First-principles data

Task: estimate the r2SCAN meta-GGA result for NbPt14Zn (P4/mmm).
Answer: total DOS at the Fermi energy calculated with SOC 0.99 per eV per atom and binding energy per atom relative to free atoms (SOC included) 5.27 eV per atom

Q: What does r2SCAN meta-GGA give for a (110)-oriented surface of LiSr4Si4N8F (P4nc) (terminated by half a layer of N, with Si beneath, from the bulk band edges)?
A: The surface electron affinity is 1.39 eV.

Q: What does r2SCAN meta-GGA give for BaV10S16 (P-1)?
A: The shortest V–S distance is 2.28 angstrom and the shortest Ba–S distance is 3.22 angstrom.

Q: What does r2SCAN+rVV10 shifted to the HSE06 gap give for PuBr3F (P1)?
A: The computed blueshift of the absorption onset from the bandgap is 0.02 eV, the direct absorption edge (α = 10 μm⁻¹) is 2.01 eV, the direct contribution to the absorption coefficient at 589 nm is 12 per μm and the ideal solar cell efficiency η (thickness L = 0.5 μm, direct absorption) is 30.6 %.

Task: estimate the r2SCAN+rVV10 result for churchite-type YPO4·2H2O.
Answer: E_above_hull 10 meV per atom, cohesive energy Ec 5.06 eV per atom and density ρ 3.21 g/cm3
When it is measured, the density is 3.17 g/cm³ (weinschenkite, single crystal).

Q: What does r2SCAN+D3(BJ)-ATM give for BaSrCdAs2 (Cmc21)?
A: The harmonic mean of the directional hole effective masses is 0.292 m₀.

Task: estimate the r2SCAN+rVV10 result for the VNi2Te2 homobilayer (remark: this method failed a lab check: work of separation).
Answer: work of separation 0.394 J/m²

Task: estimate the r2SCAN meta-GGA result for Ca3CuGa3Sn2 (P-62m).
Answer: 400–700 nm absorption cross section per volume of a sphere in water in the small-particle limit 15 μm²/μm³ and 700–1350 nm absorption cross section per volume of a sphere in water in the small-particle limit 4.3 μm²/μm³

Task: estimate the r2SCAN meta-GGA result for Pd4CuGaP (P4/mmm).
Answer: worst-axis ρ0λ 14.4 ×10⁻¹⁶ Ω m²

Task: estimate the r2SCAN meta-GGA result for Fe8Co2Ga (C2/m).
Answer: compression modulus 175 GPa

Task: estimate the r2SCAN meta-GGA result for amorphous Fe67Co18B8P7 (remark: a learned potential made the glass; this method failed its lab check).
Answer: κ_lat at room temperature 0.89 W/mK

Task: estimate the HSE06+D3 result for C10H4O2S4 (P-1).
Answer: unit-cell parameter a 7.386 angstrom, b-axis length 8.217 angstrom, lattice parameter c 9.494 angstrom, density ρ 1.763 g/cm3 and ⟨dNN⟩ 1.329 angstrom
In experiments on it, a = 7.263, b = 8.219, c = 9.422 Å (single crystal, 173 K, single-crystal X-ray diffraction, on the paper's own axes).